| Formula | Symmetry | Case | measured | Theory | Remark | Result |
|---|---|---|---|---|---|---|
| Sr2SnTe2S2 | P21/m | - | - | r2SCAN+rVV10 | - | elastic stiffness constant C11 54.9 GPa; elastic stiffness constant C12 21.5 GPa; elastic stiffness constant C13 24.4 GPa; elastic stiffness constant C22 57.1 GPa; elastic stiffness constant C23 17.7 GPa; elastic stiffness constant C33 73.5 GPa |
| P42/mnm MgF2(110) on Fddd BaAu2P4(011) | - | - | - | r2SCAN+rVV10 | - | W_sep 0.54 J/m2; shortest nearest-neighbor distance across the interface 2.46 Å; interfacial dipole 0.21 eV |
| Au (111)/Pt2B (0001) stack | - | - | - | r2SCAN+rVV10 | - | W_sep 3.30 J/m2; shortest nearest-neighbor distance across the interface 2.88 Å; contact potential difference Φ(film) − Φ(substrate) -0.204 eV |
| ordered Hf0.5Ti0.5O2 | P-421m | - | HfTiO4 (orthorhombic alpha-PbO2 type, disordered, Pbcn): formation enthalpy = -2034 kJ/mol (powder, 298 K, oxide-melt solution calorimetry with tabulated oxide enthalpies) | r2SCAN+U | - | E_form -3.56 eV atom⁻¹ |
| NaYCo6F16 | I422 | - | - | r2SCAN+U | - | E_form -2.71 eV atom⁻¹ |
| ZnSbSe2S | P-1 | - | - | rVV10 | - | G_H 10.66 GPa; Young's modulus (Voigt–Reuss–Hill average) 28.75 GPa; Poisson's ratio (Hill) 0.349 |
| ordered GaSb0.5P0.5 | I-42d | substitutional C impurity at the P site | - | HSE06 | - | acceptor ionization energy (0/-) 0.03 eV; trap depth E_c − E_t (0/-) 1.57 eV |
| amorphous Y76Zr17Si7 oxide | - | - | - | r2SCAN+rVV10 | a learned potential made the glass | harmonic heat capacity at 500 K 0.533 kJ/(kg K); harmonic heat capacity at 600 K 0.549 kJ/(kg K) |
| lanthanum fluoride selenide | R-3m | - | - | PBEsol | - | volume 24.4 Å³/atom |
| Ni2RhPt3 | Cmmm | - | - | r2SCAN | - | mean atoms-in-molecules (AIM) basin volume for Ni 9.9 Å3; mean atoms-in-molecules (AIM) basin volume for Rh 13.6 Å3; mean atoms-in-molecules (AIM) basin volume for Pt 16.2 Å3 |
| CaLaAgSe3(010) surface | P21/m | thickness t = 8.3 Å | - | LDA | - | calculated lowest direct band-gap energy E_dir 2.088 eV |
| Rb2CuAuBr6 | I4/mmm | - | - | r2SCAN | - | volume 31.5 Å³/atom |
| Zr4PdZn | I422 | - | - | r2SCAN | - | 400–700 nm absorption cross section per volume of a sphere in water in the small-particle limit 17 μm²/μm³; 700–1350 nm absorption cross section per volume of a sphere in water in the small-particle limit 4.0 μm²/μm³ |
| AgFeI4 | C2 | - | - | HSE06 | - | largest single-site spin moment (m_max) 3.805 μ_B |
| Ag2VO2(AsO4) | P-1 | substitutional Si impurity at the As site | - | r2SCAN with HSE06 band edges | - | acceptor ionization energy (0/-) 0.93 eV; trap depth E_c − E_t (0/-) 1.98 eV |
| PtSi/Si (111) Schottky junction, with Sr segregated at the interface | - | - | - | r2SCAN | - | interfacial energy γ 0.47 J/m2 |
| cobalt aluminate spinel | - | - | CoAl2O4 (Fd-3m): band gap = 3.9 eV (powder, nanostructure, diffuse reflectance) | HSE06 | - | calculated minimum direct band gap 5.19 eV |
| chalcopyrite CuBS2 | - | substitutional Si impurity at the B site | - | DD-RSH-CAM | - | trap level E_t − E_v (+/-) 2.70 eV; trap depth E_c − E_t (+/-) 0.42 eV |
| SrVF6 | R-3m | - | - | SevenNet-l3i5 (machine-learned potential) | without LO-TO splitting | maximum zone-center phonon frequency (no LO-TO splitting) 572 cm-1 |
| AcPt4Hg | F-43m | - | - | revTPSS | - | E_form -0.72 eV atom⁻¹ |
| InZnHfOx glass (In:Zn:Hf = 60:21:19) | - | - | - | r2SCAN | a learned potential made the glass | total dielectric constant (electronic + ionic) 15.923 |
| NaYbCu2F8 | I422 | - | - | r2SCAN+U | - | abs(m_spin) on Yb (SOC) 0.89 μ_B; abs(m_spin) on Cu (SOC) 0.79 μ_B; total spin magnetic moment with spin-orbit coupling 1.07 μB per formula unit |
| BeNbTe | Cmcm | - | - | r2SCAN+rVV10 | - | density ρ 6.74 g/cm3; formation energy with respect to competing phases 34 meV atom⁻¹; E_coh 4.79 eV atom⁻¹; density of states at the Fermi level 0.55 per eV per atom |
| strontium zinc oxysulfide | Pnma | - | - | r2SCAN | - | energy separation between the two highest valence bands 0.00 eV |
| ordered In0.5Ga0.5N | Pmc21 | - | - | HSE06 with spin–orbit coupling | - | intrinsic Seebeck coefficient along the a axis at 900 K -620 uV/K; intrinsic Seebeck coefficient along the b axis at 900 K -741 uV/K; undoped thermopower at 900 K with ∇T along c -762 uV/K |
| Sc6Sn2O | Fm-3m | - | - | r2SCAN | - | 400–700 nm absorption cross section per volume of a sphere in water in the small-particle limit 17 μm²/μm³; 700–1350 nm absorption cross section per volume of a sphere in water in the small-particle limit 9.7 μm²/μm³ |
| C16H8F8I4S2 | P-1 | - | - | r2SCAN+rVV10 | - | convex hull distance ΔE_hull 344 meV atom⁻¹; E_coh 4.60 eV atom⁻¹; density ρ 2.83 g/cm3; heat of formation with spin-orbit effects included -0.361 eV atom⁻¹ |
| InGa3Sb4 | Pmn21 | - | - | the study of doping limits (r2SCAN+rVV10, against HSE06's band edges) | - | p-type dopability limit above the valence band edge -0.94 eV; depth of the n-type pinning level below the bottom of the conduction band -0.26 eV |
| Zr3TiSb2P2 | P3m1 | - | - | r2SCAN | - | bare intraband plasma frequency ħω_p 2.33 eV; lowest principal unscreened plasma frequency 2.02 eV; lowest bulk plasmon energy 18.16 eV; solar-weighted absorptance of an optically thick sample 48 %; luminous transmittance of a 10 nm thick film 27 %; width of the hyperbolic region 0.00 eV |
| ordered In0.25Al0.75P | P-43m | conduction-band electrons | - | r2SCAN with spin–orbit coupling | - | peak thermoelectric power factor per relaxation time at 300 K 11 ×10¹⁰ W/(m K² s); peak thermoelectric power factor per relaxation time at 600 K 33 ×10¹⁰ W/(m K² s); peak thermoelectric power factor per relaxation time at 900 K 65 ×10¹⁰ W/(m K² s) |
| ZrVP | Pnma | - | - | r2SCAN | - | energy below which phonons contribute half of the electrical resistivity at 77 K 22 meV |
| ordered Hf0.5Zr0.5O2 | Pc | substitutional Si impurity at the Hf site complexed with the O self-interstitial, ordered arrangement of the alloy atoms | - | HSE06 | some electrons of Si_Hf–O_i(-4) may be the host's own; Si_Hf–O_i(-4) may not be converged | spin magnetic moment in the -4 charge state 0 μ_B |